Simulation summary

HSE06 gives La2TiVO6 (R-3, rhombohedral) a largest local moment of 2.06 μ_B, a magnetization of 0.00 T and a FM stabilisation energy against the most favourable competing order of -17 meV per magnetic atom.
r2SCAN predicts that Ca2CdIrO6 (R-3, rhombohedral) has a largest local moment of 1.16 μ_B, a magnetization of 0.00 T and a FM stabilisation energy against the most favourable competing order of -26 meV per magnetic atom.
r2SCAN gives Gd3Tm3AuBi2 (P-62m, hexagonal) (remark: 4f moments left out) a largest local moment of 7.55 μ_B, a magnetization of 1.21 T, an absolute value of the spin polarization at EF of 72 % and a FM stabilisation energy against the most favourable competing order of 129 meV per magnetic atom.
PBE predicts that Cr2TiO6 (P42/mnm, tetragonal) has a largest local moment of 1.69 μ_B, a magnetization of 0.52 T, an absolute value of the spin polarization at EF of 100 % and a FM stabilisation energy against the most favourable competing order of 54 meV per magnetic atom.
r2SCAN predicts that LiYRh4 (F-43m, cubic) (remark: the magnetic order is undecided) has a largest local moment of 0.13 μ_B, a magnetization of 0.06 T, an absolute value of the spin polarization at EF of 20 % and a FM stabilisation energy against the most favourable competing order of 2 meV per magnetic atom.
r²SCAN+U predicts that CoMnF4 (R-3m, rhombohedral) has a largest local moment of 4.38 μ_B, a magnetization of 0.36 T and a FM stabilisation energy against the most favourable competing order of -11 meV per magnetic atom.
r²SCAN+U predicts that cobalt monoxide (CoO) (C2/m, monoclinic) has a largest local moment of 2.58 μ_B and a FM stabilisation energy against the most favourable competing order of -56 meV per magnetic atom. When CoO (Fm-3m) is measured, the ordered moment is 3.8 μB (for Co, bulk).
r2SCAN gives beta-iron monoboride (Pnma, orthorhombic) a largest local moment of 2.19 μ_B, a magnetization of 0.00 T, an absolute value of the spin polarization at EF of 0.0 % and a FM stabilisation energy against the most favourable competing order of -11 meV per magnetic atom. As measured, it has an ordered moment of 1.1 μB (for Fe, 4 K, magnetisation) and a saturation moment per atom of 0.56 μB (FeB type, bulk magnetic measurements).